Calculated properties

r2SCANh gives monoclinic AlGaO3 [C2/c, no. 15] (on the lattice of ScGaO3) a theoretical energy band gap of 3.33 eV. Measurements on AlGaO3 (alloy, R-3c) find a band gap of 6.45 eV (film, XPS energy-loss onset).